{"compound": "HfAl2F8", "space_group": "C2/m", "method": "LDA", "V/N [A^3/atom]": 12.6}
{"compound": "Mg2ZnGa9", "space_group": "P4/mmm, no. 123", "method": "r²SCAN", "remark": "elastically unstable", "calculated density [g/cm^3]": 5.86}
{"compound": "MgHfIrPt", "space_group": "F-43m, no. 216", "method": "r²SCAN", "density of states at the Fermi energy [per eV per atom]": 0.44}
{"compound": "Sr2BN2I", "space_group": "P21/m", "method": "r2SCAN shifted to the HSE06 gap", "direct absorption onset at α = 1 μm⁻¹ [eV]": 4.53, "calculated optical absorption onset relative to Eg [eV]": 0.89, "direct absorption onset at α = 10 μm⁻¹ [eV]": 5.07, "α_dir(589 nm) [per μm]": 0.00, "maximum theoretical PV efficiency for a 0.5-micrometer-thick absorber (direct absorption only) [%]": 0.0}
{"compound": "BaLaAuSe3", "space_group": "P21/m, no. 11", "method": "HSE", "calculated minimum direct band gap [eV]": 1.44, "calculated Eg (with SOC) [eV]": 1.37, "calculated minimum direct band gap with spin-orbit coupling [eV]": 1.40}
{"compound": "Rb2AgPbCl6", "space_group": "P21/c, no. 14", "method": "r2SCAN+rVV10", "V/N [A^3/atom]": 28.9}
{"compound": "interface between CoAl (110) and corundum-type Al2O3 (01−12)", "method": "r2SCAN+rVV10 with HSE06 band edges", "n-SBH [eV]": 3.92}
{"compound": "PdCuSb2", "space_group": "P-3m1, no. 164", "method": "r²SCAN", "average Bader volume of Pd [Å^3]": 18.5, "average Bader volume of Cu [Å^3]": 13.5, "average Bader volume of Sb [Å^3]": 24.1}
{"compound": "Ca3TeS2", "space_group": "Immm, no. 71", "method": "r2SCAN+rVV10", "ΔE_hull [meV atom⁻¹]": 65, "crystal binding energy relative to isolated atoms [eV/atom]": 4.78, "calculated density [g/cm^3]": 3.34, "formation energy with SOC [eV/atom]": -2.231}
{"compound": "amorphous Ti0.8Al0.2O1.63N0.18 gate dielectric on GaN", "method": "r2SCAN with hybrid band edges", "remark": "a learned potential made the glass", "ΔEv (hole barrier) [eV]": 0.468}
{"compound": "La2CoSb4", "space_group": "P-4m2", "method": "r²SCAN", "net magnetization [μ_B/atom]": 0.00}
{"compound": "Li4CuNCl2(100) slab", "space_group": "Immm, no. 71", "system": "7.2 Å film", "method": "HSE", "calculated Eg [eV]": 1.68}
{"compound": "KNbO3/K0.5Ag0.5Ta0.25Sb0.75O3 heterostructure, coherently strained to (001)-oriented K0.5Ag0.5Ta0.25Sb0.75O3", "method": "a dielectric-dependent hybrid with spin–orbit coupling", "remark": "this method failed a lab check: barrier for electrons", "conduction band lineup (second layer measured from the first layer) [eV]": -0.087}
{"compound": "Bi2FeHfO6", "space_group": "P21/c, no. 14", "method": "r2SCAN+U", "ΔE_hull [meV atom⁻¹]": 71, "calculated density [g/cm^3]": 9.42, "formation energy with SOC [eV/atom]": -1.999}
{"compound": "Y3Pt3Al8", "space_group": "C2/m, no. 12", "method": "r²SCAN", "single-crystal elastic constant C44 [GPa]": 77.3, "single-crystal elastic constant C55 [GPa]": 43.8, "single-crystal elastic constant C66 [GPa]": 61.2, "single-crystal elastic constant C15 [GPa]": -14.6, "single-crystal elastic constant C25 [GPa]": -21.2, "single-crystal elastic constant C35 [GPa]": 17.0}
{"compound": "copper sesquioxide (Cu2O3)", "space_group": "R-3c, no. 167", "method": "r²SCAN", "mean local plus induced spin moment per Cu atom [μ_B]": 1.44}
{"compound": "Sr3Ga2P4", "space_group": "Pnnm, no. 58", "system": "free carriers (electrons)", "method": "HSE06 with spin–orbit coupling", "(S²σ/τ)_max at T = 300 K [×10¹⁰ W/(m K² s)]": 11, "(S²σ/τ)_max at T = 600 K [×10¹⁰ W/(m K² s)]": 24, "(S²σ/τ)_max at T = 900 K [×10¹⁰ W/(m K² s)]": 35}
{"compound": "HfO2", "space_group": "Pca21", "system": "Si on Hf's site next to Ta on Hf's site", "method": "HSE", "remark": "some electrons of Si_Hf–Ta_Hf(-7) may be the host's own; Si_Hf–Ta_Hf(-7) may not be converged; shallow levels aren't counted", "minimum stable defect charge q [e]": -7}
{"compound": "iridium disulphide (IrS2)", "space_group": "Pnma, no. 62", "system": "on the r2SCAN structure", "method": "DD-RSH-CAM with spin-orbit coupling", "calculated minimum direct band gap [eV]": 1.01, "lab value": "optical gap 0.9 eV (300 K, direct)"}
{"compound": "Ru2TaVO8", "space_group": "Imm2, no. 44", "method": "HSE", "formation energy from the elements [eV/atom]": -1.88}
{"compound": "2H-moly disulfide", "space_group": "P63/mmc, no. 194", "system": "S-on-Mo antisite defect, in the growth that favours it most", "method": "r2SCAN+rVV10 with HSE06 band edges", "remark": "The perfect crystal gains by a distortion that a defect or a carrier set off in another calculation, so it is probably unstable at 0 K, and these numbers are for the undistorted form", "defect formation energy at the valence band maximum (q = +1) [eV]": 3.74, "defect formation energy at the valence band maximum (q = 0) [eV]": 3.44, "defect formation energy at the valence band maximum (q = -1) [eV]": 4.24, "defect formation energy at the valence band maximum (q = -2) [eV]": 5.68}
{"compound": "C5H8BrIN2OS", "space_group": "P-1, no. 2", "method": "r2SCAN+rVV10", "calculated Eg [eV]": 2.69}
{"compound": "BaAg2S2", "space_group": "P-3m1, no. 164", "method": "HSE12", "V/N [A^3/atom]": 24.2, "lab value": "volume 23.97 Å³/atom (diffraction)"}
{"compound": "CdInTiF6", "space_group": "P1, no. 1", "method": "r2SCAN+U", "calculated minimum direct band gap [eV]": 1.74}
{"compound": "SbTe2", "space_group": "C2/m, no. 12", "method": "r²SCAN", "DOS within ~0.2 eV of EF [states/eV per atom]": 0.445}
{"compound": "K3Ho(PO4)2", "space_group": "P21/m, no. 11", "system": "at 300 K", "method": "r²SCAN", "cubic anharmonic force as a percentage of the harmonic force at classical thermal displacements": 14, "tunnelling contribution as a percentage of thermal conductivity": 22}
{"compound": "MgMnSi2O6", "space_group": "C2/c, no. 15", "method": "HSE", "optical permittivity ε_opt": 2.79, "refractive index n": 1.67, "refractive index anisotropy (Δn)": 0.008, "reflectance in the transparent region below the gap": 0.063, "electronic polarizability volume [Å³ per formula unit]": 10.2, "lab value": "MgMnSi2O6 (kanoite, P21/c): refractive index 1.715 (at 589 nm, least principal value, natural, Mn1.02Mg0.88Fe0.10)"}
{"compound": "YRh4P2", "space_group": "P42/mnm, no. 136", "method": "r²SCAN", "V/N [A^3/atom]": 15.0}
{"compound": "MgCdSc4O2", "space_group": "R-3m, no. 166", "system": "1 + 1 superlattice", "method": "AM05", "DOS within ~0.4 eV of EF [states/eV per atom]": 0.624}
{"compound": "La2Pd2In(100) slab", "space_group": "P4/mbm, no. 127", "system": "3.9 Å film", "method": "MACE-MPA-0 (machine-learned potential)", "E_surf [J/m²]": 0.91}
{"compound": "Ag5In6", "space_group": "C2/m, no. 12", "method": "r²SCAN", "Bader partial charge averaged over Ag sites [e]": -0.24, "Bader partial charge averaged over In sites [e]": 0.20}
{"compound": "lead zirconate titanate 50/50 (Pb2ZrTiO6)", "space_group": "R3m, no. 160", "system": "Sn substituting for Ti", "method": "DD-RSH-CAM", "charge-state transition level (+/0) referenced to the VBM [eV]": 0.21, "charge-state transition level (+/0) under the CBM [eV]": 4.15}